Simulation summary

According to CAM-B3LYP, Ba₅In₄Te₄S₇ (space group Imm2) (on the r2SCAN+rVV10 structure) has a calculated band gap of 4.59 eV. Experiment gives it a band gap of 2.13 eV (optical absorption edge).